{"formula": "spinel CdRh2O4", "xc": "PBE", "remark": "doubtful", "static dielectric constant": 13.2}
{"formula": "Li2CuSb", "sg": "F-43m", "xc": "r²SCAN", "static dielectric constant": 22.1}
{"formula": "TlCdCl3 (thallium cadmium chloride)", "sg": "Pnma", "xc": "r2SCAN+rVV10", "static dielectric constant": 12.6}
{"formula": "TiNF (titanium nitride fluoride)", "sg": "P4/nmm", "xc": "r2SCAN+rVV10", "static dielectric constant": 34.5}
{"formula": "ferroelectric lithium tantalate", "observed": "static permittivity 41", "xc": "PBEsol", "static dielectric constant": 40.6}
{"formula": "Ba2B3S6Br", "sg": "R32", "xc": "HSE06", "static dielectric constant": 6.4}
{"formula": "argutite (germanium dioxide)", "case": "+6.75% shear deformation between [100] and [001]", "observed": "unstrained GeO2 (P42/mnm): static permittivity 14.5 (single crystal, in the basal plane, infrared reflectance)", "xc": "PBEsol", "static dielectric constant": 14.4}
{"formula": "RbF (rubidium fluoride)", "sg": "Fm-3m", "case": "using the CsF cell parameters", "observed": "unstrained RbF (NaCl type, Fm-3m): static permittivity 6.48", "xc": "PBE", "remark": "doubtful", "static dielectric constant": 23.7}
{"formula": "NaCu3Te2", "sg": "C2/m", "xc": "r²SCAN", "static dielectric constant": 19.2}
{"formula": "Ba4O3(O2)", "sg": "I4mm", "xc": "r²SCAN", "static dielectric constant": 22.9}
{"formula": "tetragonal sodium alanate", "case": "ε_biax = -4.5% in the (001) plane", "xc": "PBE", "static dielectric constant": 10.1}
{"formula": "RbKMg2F6", "sg": "Fm-3m", "xc": "PBEsol", "static dielectric constant": 6.6}